Simulation summary

Ba2SrCa [F-43m], (110) surface, 13.3 Å film; r2SCAN; WF 2.5 eV
tetragonal ordered ZnGa0.5Al0.5 [P4/mmm]; r2SCAN; interband ε_2 at 3 eV 9.0; interband ε_2 at 5 eV 1.3
monoclinic Y8In2Ga [C2/m]; r2SCAN; ħω_p 1.53 eV; rms band velocity at the Fermi level 1.70 ×10⁵ m/s; product of electrical resistivity ρ and carrier mean free path λ 40.2 ×10⁻¹⁶ Ω m²; ħω_p,min 1.34 eV; plasma frequency along the direction where it is highest 1.62 eV; ρλ product along the best axis 35.5 ×10⁻¹⁶ Ω m²
rhombohedral KPt2Se3 [R-3m]; PBEsol; lowest zone-center optical phonon frequency (negative if imaginary) 51.10 cm-1; mean κ_lat (T = 300 K) 2.503 W/(m K); lattice thermal conductivity perpendicular to the c axis at 300 K 3.486 W/(m K); phonon thermal conductivity along the c-axis at 300 K 0.535 W/(m K); orientation-averaged phonon thermal conductivity at 300 K for isotopically pure material 2.562 W/(m K)
Ar(100) (Fm-3m)/InPO4(011) (Cmcm); r2SCAN+rVV10 with HSE06 band edges; VBO (Ar − InPO4) -2.24 eV; CBO (Ar − InPO4) 3.64 eV
LaCrGeO5 [Pbam]; r2SCAN+U and HSE06; vibrational frequency with the highest IR intensity 483 cm-1; highest infrared intensity among the vibrational modes 1304 km/mol; summed IR intensity ΣI_IR 6342 km/mol; frequency of the highest polar LO mode 810 cm-1
orthorhombic Mn5As [Cmmm]; MACE-MPA-0 (machine-learned potential); lowest zone-center optical phonon frequency (negative if imaginary) 95.58 cm-1
C9H9N3O5 [P-1]; r2SCAN+rVV10; 2p-projected electron count per C site in the occupied bands 2.7; centre of gravity of the occupied C 2p states with respect to the top of the valence band -4.61 eV; 1s-projected electron count per H site in the occupied bands 0.7; centre of gravity of the occupied H 1s states with respect to the top of the valence band -4.97 eV; 2p-projected electron count per O site in the occupied bands 4.4; centre of gravity of the occupied O 2p states with respect to the top of the valence band -3.23 eV
rhombohedral silver indium sulfide [R-3m]; HSE06; computed lowest direct bandgap 0.91 eV; computed E_g (with SOC) 0.91 eV [lab value: AgInS2 (chalcopyrite, I-42d): band gap = 1.9 eV (298 K, low-temperature form); AgInS2 (orthorhombic): band gap = 1.98 eV (bulk value)]
triclinic ZnAl2Se3S [P1]; r2SCAN (remark: signs depend on the cell's orientation); electronic contribution to the Pockels coefficient r41 1.67 pm/V; electronic contribution to the Pockels coefficient r52 1.67 pm/V; electronic contribution to the Pockels coefficient r63 1.67 pm/V; electronic contribution to the Pockels coefficient r51 -0.22 pm/V; electronic contribution to the Pockels coefficient r43 0.18 pm/V; electronic contribution to the Pockels coefficient r42 0.15 pm/V
orthorhombic La3Ni2Ge2 [Immm]; r2SCAN; formation enthalpy -0.7 eV atom⁻¹
rhombohedral BaRuNi3O8 [R-3m]; PBEsol+DMFT; largest persistent d-electron local moment in the paramagnet 2.019 μ_B; max. instantaneous d moment 2.476 μ_B
Pd6Cu2Ag [Fmmm]; r2SCAN; density of electronic states at ε_F 0.83 per eV per atom
zircon-type ScAsO4 [I41/amd], electrons; r2SCAN+SOC; maximum power factor divided by relaxation time at 300 K 6.2 ×10¹⁰ W/(m K² s); maximum power factor divided by relaxation time at 600 K 20 ×10¹⁰ W/(m K² s); maximum power factor divided by relaxation time at 900 K 36 ×10¹⁰ W/(m K² s)
tetragonal Sr7Bi3O2 [I4/mmm]; r2SCAN+rVV10; formation enthalpy -1.7 eV atom⁻¹
orthorhombic TaVNi6 [Cmmm], +2% axial strain in the [100] direction; r2SCAN; longest center-to-vertex distance in the V coordination polyhedron 2.560 Å; average lateral strain -0.554 %
rhombohedral Zr4CN3 [R-3m]; HSE06; lowest zone-center optical phonon frequency (negative if imaginary) 125.0 cm-1
tetragonal Cu2CdSnTe4 [I-42m], +1.6% axial strain in the [001] direction; PBEsol; lowest zone-center optical phonon frequency (negative if imaginary) 42.63 cm-1
monoclinic Sc3Zr2In4 [C2/m]; r2SCAN; average QTAIM atomic volume of Sc 13.7 Å^3; average QTAIM atomic volume of Zr 21.7 Å^3; average QTAIM atomic volume of In 29.7 Å^3
hexagonal MgZnAl [P-62m]; PBEsol; volume per atom 17 Å^3/atom
C4H9N4Sb [P-1]; r2SCAN+rVV10; 5s-projected electron count per Sb site in the occupied bands 1.6; centre of gravity of the occupied Sb 5s states with respect to the top of the valence band -7.11 eV; 5p-projected electron count per Sb site in the occupied bands 1.9; centre of gravity of the occupied Sb 5p states with respect to the top of the valence band -3.13 eV; 2p-projected electron count per C site in the occupied bands 3.0; centre of gravity of the occupied C 2p states with respect to the top of the valence band -4.50 eV
GaOsO4 [I41md]; HSE06; computed lowest direct bandgap 1.31 eV
SrCaS2 [P4/mmm], +1.5% biaxial strain in the (001) plane; HSE06; computed band gap E_g 3.4 eV
tetragonal Sr2Pd4GeP3 [P-4m2]; r2SCAN; nearest-neighbour bond length d(Pd–P) 2.42 Å; nearest-neighbour bond length d(Pd–Ge) 2.51 Å; nearest-neighbour bond length d(Sr–P) 3.27 Å
rhombohedral RbK2LaBr6 [R3], -0.5% equibiaxial strain in (0001); HSE06+BSE (remark: doubtful); binding energy E_b of the lowest-energy direct exciton 2.024 eV; energy of the lowest optically active exciton 3.823 eV; BSE refractive index at 589 nm 1.798
junction between ZnO and CdxZn1−xO (x = 0.25), (0001) orientation, at the in-plane lattice constant of ZnO; HSE06+SOC (remark: this method failed a lab check: barrier for holes); VBO (ZnO − Cd0.25Zn0.75O) -0.061 eV
orthorhombic Si34B2C35O [Pmm2]; derived from HSE06, and from the study of doping limits (r2SCAN, against HSE06's band edges); energy span from the hole-doping limit to the electron-doping limit 0.81 eV
rhombohedral silver aluminum sulfide [R-3m]; r2SCAN; volume per atom 20 Å^3/atom [lab value: AgAlS2 (P3m1): volume = 18.14 Å³/atom (diffraction)]
Mg2SeTe [P3m1]; v2-sregTM; computed lowest direct bandgap 2.180 eV
orthorhombic Mn5Co3 [Cmmm]; r2SCAN; average Bader charge of Mn 0.29 e; average Bader charge of Co -0.49 e
Cd/GaSb(001); r2SCAN; interfacial energy 0.44 J m-2
orthorhombic gallium selenide (111) surface [Pbca]; r2SCAN+rVV10; surface energy σ 0.6 J m-2